| formula | space group | case | functional | cell volume per atom [Å³/atom] | lab value |
|---|---|---|---|---|---|
| V₃Mn | R3̄m | - | r2SCAN meta-GGA | 13 | - |
| Cs2O | Pnnm | - | r2SCAN meta-GGA | 33 | Cs2O (R-3m): volume 33.10 Å³/atom (diffraction) |
| ScAg₃As₂O₈ | C2/m | under biaxial strain of +1.6% in the (100) plane | MACE-MPA-0 (machine-learned potential) | 14 | - |
| GaAl₄N₂P₃ | I4̄m2 | under biaxial strain of +1.6% in the (001) plane | PET-OMat-S (machine-learned potential) | 16 | - |
| K₃PaU₂As₆ | C2/m | - | r²SCAN+rVV10 | 29 | - |
| Hg₃Zn₃Se₃STe₂ | Cm | - | Stillinger-Weber (force field) | 27 | - |
| Fr₂PdBr₆ | Fm3̄m | - | DFT (PBEsol) | 34 | - |
| NiRhPdGa | F-43m | -2% biaxial strain in the (001) plane | DFT (PBEsol) | 13 | - |
| Tl5Nb2Cl12 | C2/m | - | r²SCAN+rVV10 | 28 | - |
| In₉SnBi₂ | P4/mmm | under biaxial strain of -0.5% in the (001) plane | PET-MAD-S 1.6 (machine-learned potential) | 27 | - |
| KEu(SO4)2·H2O | P21/c | - | r2SCAN meta-GGA | 13 | - |
| ordered Sc₂Si₁.₅Ge₀.₅O₇ | Pm | - | MACE-MPA-0 (machine-learned potential) | 12 | - |
| Au₇Sn | Fm3̄m | - | r2SCAN meta-GGA | 18 | - |
| CaWO₄ | P2/c | - | PET-OMAD-S (machine-learned potential) | 13 | CaWO4 (I41/a): volume 13.03 Å³/atom (diffraction) |
| Co2PtNi2Al5 | P4mm | P4mm order with 9% unlike pairs | DFT (PBEsol) | 12 | - |
| Er₂CoRu₃Ge₄ | P4̄m2 | - | r2SCAN meta-GGA | 17 | - |